Simulation summary

When Sr2GeO2Te2 (C2/m, No. 12) (at a pressure of 1.5 GPa) is calculated with HSE06, the calculated minimum vertical band gap is 1.484 eV.
When YAgS2 (C2/m, No. 12) is calculated with HSE06, the calculated minimum vertical band gap is 3.066 eV.
We ran AM05 on Ge3Si3N8 (R3) and found that its calculated minimum vertical band gap is 3.196 eV.
We ran HSE06 on YScN2 (C2/m, No. 12) (under uniaxial strain of -1.5% in the [010] direction) and found that its calculated minimum vertical band gap is 1.597 eV.
We ran r2SCAN0 on CaSc2ZrO6 (R3, No. 146) (+1.2% shear deformation between [11-20] and [0001]) and found that its calculated minimum vertical band gap is 7.331 eV.
We ran HSE12s on Al4As3Sb (Amm2, No. 38) and found that its calculated minimum vertical band gap is 1.449 eV.
When In2GaAlP4 (P3m1, No. 156) (at a pressure of 2 GPa) is calculated with DD-r2SCANH, the calculated minimum vertical band gap is 1.796 eV.
We ran r2SCAN on Ag2SnGeCl6 (R3) and found that its calculated minimum vertical band gap is 3.519 eV.
When MgCdSeTe (R3m, No. 160) (ε_biax = +1% in the (10-10) plane) is calculated with HSE06, the calculated minimum vertical band gap is 1.697 eV, the strain energy Es is 1.151 meV per atom and the direction-averaged in-plane stress σip (positive for tension) is 0.662 GPa.
When BiAs3Se6 (P21/m) is calculated with HISS+SOC, the calculated minimum vertical band gap is 1.180 eV.
When SiC2N4 (Pn-3m, No. 224) (ε_biax = +1.2% in the (111) plane) is calculated with evGW@r2SCAN (remark: doubtful: the step to a band edge, which was taken from another method's bands, may not hold here), the calculated minimum vertical band gap is 7.125 eV.
We ran HSE06+D3 on InGa3Te3Se (P3m1, No. 156) (ε_biax = -0.75% in the (0001) plane) and found that its calculated minimum vertical band gap is 1.457 eV, its strain energy Es is 1.141 meV per atom and its direction-averaged in-plane stress σip (positive for tension) is -0.720 GPa.
When chalcopyrite copper indium telluride ((110) in-plane biaxial strain of -1.5%, no out-of-plane cell relaxation) is calculated with HSE06, the calculated minimum vertical band gap is 1.091 eV, the strain energy Es is 4.923 meV per atom and the direction-averaged in-plane stress σip (positive for tension) is -1.769 GPa. In the lab, unstrained CuInTe2 (I-42d) shows a band gap of 1.06 eV.
We ran HSE06+D3(BJ) on PbZnBr2I2 (C2/m, No. 12) and found that its calculated minimum vertical band gap is 3.321 eV, its hole effective mass (harmonic mean over directions) is 0.626 m0, its arithmetic mean of the Voigt and Reuss shear moduli is 10.23 GPa, its polycrystalline Young's modulus (Hill) is 26.47 GPa and its Voigt-Reuss-Hill Poisson ratio ν_VRH is 0.294.
We ran PBE0 on 10H-zinc sulphide (P63mc, No. 186) (+2.25% shear deformation between [11-20] and [1-100]) (remark: doubtful: the k-mesh, or the interpolation on it, may be too coarse) and found that its calculated minimum vertical band gap is 4.049 eV. In the lab, unstrained ZnS (sphalerite, F-43m) shows a band gap of 3.6 eV (at Γ).
When Al3PAs2 (Imm2) (at 8 GPa) is calculated with HSE06, the calculated minimum vertical band gap is 2.133 eV.
We ran B3LYP on BaSi6N8O (Imm2, No. 44) (ε_biax = -3.6% in the (001) plane) and found that its calculated minimum vertical band gap is 6.339 eV.
When Ga2In2B2AsSb5 (Pmm2, No. 25) (at a pressure of 1.5 GPa) is calculated with HSE06, the calculated minimum vertical band gap is 0.485 eV.
We ran HSE06+D3 on C12H12N2Te2 (P-1) and found that its calculated minimum vertical band gap is 2.267 eV and its hole effective mass (harmonic mean over directions) is 1.401 m0.
We ran HSE06 on CdBe2HgTe4 (I-42m, No. 121) and found that its calculated minimum vertical band gap is 1.960 eV and its hole effective mass (harmonic mean over directions) is 0.242 m0.
We ran r2SCAN on MgZn3O4 (P-43m) (at 8 GPa) and found that its calculated minimum vertical band gap is 1.943 eV. In the lab, MgZn3O4 (alloy, P63mc) shows a band gap of 3.83 eV (film, optical absorption).
When SnMg2S3 (P3m1, No. 156) is calculated with PBE0, the calculated minimum vertical band gap is 2.550 eV.
We ran DD-r2SCANH on Bi2TeO6 (Cmce, No. 64) (under uniaxial strain of +2% in the [010] direction) and found that its calculated minimum vertical band gap is 3.258 eV.
We ran DD-r2SCANH on KAg3ZrSe4 (P-43m) and found that its calculated minimum vertical band gap is 3.448 eV.